crystal & space group & case & functional & remark & result & experimental value \\
\hline
cubic Ba2 Cd1 O6 U1 & #225 & electrons in the conduction band & HSE06+SOC & The electrons are so heavy that they may hop rather than move in bands, which the calculation assumes & S (300 K, doping 1e+18 cm⁻³) -809 μV K⁻¹; S (300 K, doping 1e+19 cm⁻³) -610 μV K⁻¹; S (300 K, doping 1e+20 cm⁻³) -411 μV K⁻¹; S (300 K, doping 1e+21 cm⁻³) -207 μV K⁻¹ & - \\
orthorhombic Eu1 Lu2 O4 & #62 & - & r2SCAN meta-GGA & - & second-order elastic constant C44 80.1 GPa; second-order elastic constant C55 66.5 GPa; second-order elastic constant C66 67.6 GPa & - \\
tetragonal Ag2 Ba1 Pb2 & #139 & - & rev-vdW-DF2 & - & frequency of the lowest Γ-point optical mode (negative values denote imaginary frequencies) -33.15 cm^-1 & - \\
Ga4NPAs2 & P-4m2 & - & r2SCAN meta-GGA & - & elastic stiffness c33 141.5 GPa; elastic stiffness c44 68.68 GPa; Poisson's ratio (Hill) 0.247; Vickers hardness (empirical model) 8.557 GPa; longitudinal acoustic velocity (polycrystalline average) 5.686 km/s; isotropic aggregate V_S 3.296 km/s & - \\
beta-PrZnPO & #166 & - & r2SCAN+SOC & - & undoped Seebeck coefficient at 900 K 26 μV K⁻¹ & - \\
RbIn2UBr6 & R3 & - & r2SCAN+U & - & atomic volume 41 A^3/atom & - \\
trigonal Ba3 H9 Li2 Na1 & #164 & - & r2SCAN meta-GGA & - & hole effective mass in the ab plane 0.51 mₑ; m_h* along c 0.52 mₑ & - \\
NiAs-type BaO & P63/mmc & electrons & HSE06+SOC & - & S (900 K, doping 1e+18 cm⁻³) -671 μV K⁻¹; S (900 K, doping 1e+19 cm⁻³) -474 μV K⁻¹; S (900 K, doping 1e+20 cm⁻³) -279 μV K⁻¹; S (900 K, doping 1e+21 cm⁻³) -114 μV K⁻¹ & - \\
α-cerium disulfide & - & - & r2SCAN meta-GGA & - & ΔE_f -2.1 eV atom⁻¹ & CeS2 (phase not stated): formation enthalpy = -153.9 kcal/mol (298 K) \\
trigonal S3 Se2 Sn3 Te1 & #156 & - & RPA@r2SCAN & doubtful: it includes the strain energy of another functional's geometry & ΔE_f -0.4 eV atom⁻¹ & - \\
tetragonal Ba1 Mg1 Sc1 Sn2 & #119 & - & r2SCAN meta-GGA & - & EFG V_zz (Ba) 1.53 ×10²¹ V/m²; EFG asymmetry parameter η at the Ba site 0.00; magnitude of the Ba quadrupole coupling constant 8.73 MHz; highest zero-field quadrupole resonance frequency of the Ba nuclei 4.36 MHz; EFG V_zz (Sc) -0.94 ×10²¹ V/m²; EFG asymmetry parameter η at the Sc site 0.00 & - \\
orthorhombic O8 Sn3 Ti1 & #71 & Al-on-Ti substitution & DD-RSH-CAM & further charges may be stable & ε(1+/0) − E_v 1.05 eV; donor ionization energy (1+/0) 3.87 eV; acceptor ionization energy (0/1-) 1.63 eV; E_c − ε(0/1-) 3.28 eV & - \\
InAs(100) (F-43m) covered by CuAlTe2(001) (I-42d), coincidence cell 2 & - & - & r2SCAN+rVV10 with HSE06 band edges & not checked against measurements & valence band offset E_v(CuAlTe2) − E_v(InAs) 0.26 eV; conduction band offset E_c(CuAlTe2) − E_c(InAs) 2.08 eV & - \\
Ag15AuIn4 & P4/mmm & - & r2SCAN meta-GGA & - & intraband plasma frequency 7.44 eV; Fermi-surface rms average of v_F 11.8 ×10⁵ m/s; electrical resistivity times electron MFP 10.9 ×10⁻¹⁶ Ω m²; ω_p,min 7.03 eV; plasma frequency along the direction where it is highest 7.64 eV; ρλ along the most favorable axis 10.2 ×10⁻¹⁶ Ω m² & - \\
Zr4MoGa & P4/mcc & - & HSE06 hybrid DFT & - & atomic volume 21 A^3/atom & - \\
triclinic Mn1 Np1 O5 Pb1 & #2 & - & r2SCAN+U & - & total magnetic moment per atom 0.8 μ_B/atom & - \\
AlBN2 & R3m & (11-20) surface, 5.7 Å film & HSE06 hybrid DFT & - & mean nearest-neighbour (NN) spacing 1.542 angstrom; film thickness (nucleus to nucleus) 4.695 angstrom; min. internuclear distance 1.443 angstrom & - \\
monoclinic B2 Cu2 S3 Se1 & #5 & free holes & HSE06+SOC & - & S (600 K, doping 1e+18 cm⁻³) 596 μV K⁻¹; S (600 K, doping 1e+19 cm⁻³) 400 μV K⁻¹; S (600 K, doping 1e+20 cm⁻³) 225 μV K⁻¹; S (600 K, doping 1e+21 cm⁻³) 117 μV K⁻¹ & - \\
orthorhombic Mo1 Pd1 Pt1 & #47 & - & r2SCAN meta-GGA & - & density of electronic states at ε_F 0.61 per eV per atom & - \\
kesterite CZTSe & - & - & DFT (PBEsol) & - & atomic volume 23 A^3/atom & Cu2ZnSnSe4 (I-42m): volume = 22.93 Å³/atom (diffraction) \\
Pd4Cu2Au5 & C2/m & - & r2SCAN meta-GGA & - & colour parameter L* 81; CIELAB red-green coordinate a* 1; yellowness (b*) 5; CIE 1976 a,b chroma 5 & - \\
Fe2Ge3 & Pcca & - & r2SCAN meta-GGA & - & second-order elastic constant C44 52.4 GPa; second-order elastic constant C55 75.6 GPa; second-order elastic constant C66 109 GPa & - \\
monoclinic Cr1 F5 Mn1 & #15 & neutral Mn vacancy defect, Mn-rich & r2SCAN+U & - & formation enthalpy 7.0 eV & - \\
tetragonal Ga1 Mn2 Ta1 & #123 & - & r2SCAN meta-GGA & - & Re(ε) at 633 nm 9.7; dielectric loss factor ε″ at 633 nm wavelength 21 & - \\